Task: estimate the r2SCAN meta-GGA result for CsIn2KPb2 (P4mm, No. 99).
Answer: ΔHf -0.32 eV/atom

Task: estimate the QSGW result for CdMg2Te3 (Cc, No. 9).
Answer: theoretical bandgap 3.68 eV

Q: What does r2SCAN meta-GGA give for Ir6Zn5Si (Immm)?
A: The partial DOS of Ir 5d states at EF per eV and Ir atom is 0.42, the partial DOS of Zn 3d states at EF per eV and Zn atom is 0.022 and the partial DOS of Si 3p states at EF per eV and Si atom is 0.14.

Q: What does HSE06 hybrid DFT give for ζ-Nb2O5?
A: The theoretical lowest direct bandgap is 4.25 eV.
In experiments on Nb2O5 (orthorhombic T-phase, Pbam), the band gap is 3.42 eV (powder, UV-vis spectroscopy).

Task: estimate the r2SCAN meta-GGA result for B4MgW (P6/mmm, No. 191).
Answer: crystal density 7.70 g/cm3, energy above the convex hull of competing phases 46 meV/atom, cohesive energy 6.00 eV/atom and DOS at EF 0.13 per eV per atom

Task: estimate the r2SCAN meta-GGA result for ordered Cr2Ga0.5Al0.5 (Cmmm, No. 65).
Answer: partial DOS of Cr 3d states at EF per eV and Cr atom 0.24, partial DOS of Ga 4s states at EF per eV and Ga atom 0.008, partial DOS of Ga 4p states at EF per eV and Ga atom 0.015 and partial DOS of Al 3p states at EF per eV and Al atom 0.015

Q: What does r²SCAN+rVV10 give for Cs2PdI6 (I4/mmm)?
A: The energy above the hull (EAH) is 16 meV/atom, the cohesive energy is 2.56 eV/atom, the crystal density is 5.20 g/cm3 and the formation enthalpy with spin-orbit coupling is -0.921 eV/atom.

Q: What does r²SCAN+rVV10 give for Pd(001) on Nb2O5(100) (B-type pentoxide structure)?
A: The metal–substrate distance is 1.75 Å.

Q: What does vdW-DF give for Ba2SiSnZn2 (P-6m2, No. 187)?
A: The lowest q = 0 optical phonon frequency ν_opt (minus sign if imaginary) is 53.87 cm^-1.

Task: estimate the r2SCAN meta-GGA result for IrMnNi2 (I-4m2, No. 119).
Answer: total DOS at the Fermi energy calculated with SOC 0.74 per eV per atom and cohesive energy including spin-orbit coupling 4.88 eV/atom

Q: What does r2SCAN meta-GGA give for AlPu2Si2(0 1 1) (Immm, No. 71)?
A: The surface energy γ is 1.18 J/m2.

Task: estimate the r²SCAN+rVV10 result for I6LiNa2Tl3 (C2/m, No. 12).
Answer: atomic volume 36.1 A^3/atom

Task: estimate the r²SCAN+rVV10 result for C16H15NO5 (P21).
Answer: avg. Bader vol. (C) 9.5 Å3, avg. Bader vol. (H) 6.1 Å3, avg. Bader vol. (O) 15.9 Å3 and avg. Bader vol. (N) 11.3 Å3

Task: estimate the a Pourbaix diagram (r²SCAN, with tabulated energies of ions and oxides) result for Ca2SnO4 (Pbam) (pH: 7).
Answer: ΔG_pbx (pH 7, 1.23 V) 0.33 eV/atom, dissolved plus gaseous atom fraction on an O- and H-free basis (pH = 7, E = 1.23 V) 67 % and V(O-containing solid products)/V(parent) at pH 7, E = 1.23 V 0.4

Task: estimate the r²SCAN + SOC result for BiCa3Sb (Pmmn, No. 59) (remark: The undoped crystal's own electrons and holes change the coefficient by 10 μV/K or more up to 10¹⁸ per cm³ at 600 K and up to 10¹⁹ at 900 K, and the second set's often at heavier doping and lower temperature too. Those values hang on the gap, and on giving electrons and holes the same relaxation time. r2SCAN usually makes a gap too narrow).
Answer: thermopower S (undoped, T = 600 K) 102 uV/K

Q: What does r²SCAN+rVV10 give for Cl6Cs2Pa (P-3m1, No. 164)?
A: The magnitude of the Cl quadrupole coupling constant is 5.28 MHz and the Cl NQR frequency ν_NQR (highest line) is 2.77 MHz.

Q: What does r2SCAN meta-GGA give for Al3MnPd4 (R-3m, No. 166)?
A: The Re εr at 633 nm wavelength is -5.9 and the imaginary permittivity ε″ at 633 nm is 7.5.

Task: estimate the r2SCAN meta-GGA result for Os3Sn7 (Im-3m).
Answer: Re εr at 633 nm wavelength 8.0 and imaginary permittivity ε″ at 633 nm 8.6

Q: What does MACE-MPA-0 (machine-learned potential) give for ZrTiAgIn (P4mm)?
A: The elastic tensor component C44 is 62.99 GPa, the Poisson's ratio νH in the Hill approximation is 0.323, the polycrystalline longitudinal elastic wave velocity vl is 4.297 km s⁻¹, the polycrystalline transverse sound velocity is 2.197 km s⁻¹ and the θD from elastic constants is 271.6 K.

Task: estimate the r2SCAN meta-GGA result for Ga3PtSr (I4mm, No. 107).
Answer: atomic volume 20.4 A^3/atom

Q: What does DFT (PBEsol) give for Fe3Cu4Ga (P4/mmm)?
A: The magnetization M is 0.87 μB/atom.

Q: What does r²SCAN+rVV10 give for NiPt2Se6 (C2/m, No. 12)?
A: The absorptance averaged over the solar spectrum in the opaque limit is 54 %, the visible transmittance T_vis at a film thickness of 10 nm is 25 %, the width of the hyperbolic region is 0.00 eV and the avg. Im ε_inter for λ from 800 to 2500 nm is 12.

Task: estimate the MS1 result for SrPbH2O2ClBr (P3m1).
Answer: electron effective mass 0.57 m_0

Task: estimate the r²SCAN with HSE06 band edges result for Cl(O) in O8Sn3Ti (Immm, No. 71) (site 8m at 0.24 0 0.19) (remark: further charges may be stable).
Answer: ZPL position for hole capture by a center of charge 0 3.14 eV, relaxation energy E_rel (hole capture, initial charge 0) 0.75 eV, mean phonon energy ħω for hole capture at q = 0 74 meV, lower limit of the Huang-Rhys parameter for hole capture at q = 0 10.1, classical nonradiative hole-trapping barrier (defect charge 0 before capture) 1.88 eV and vertical emission energy for radiative hole capture by the 0 state 2.38 eV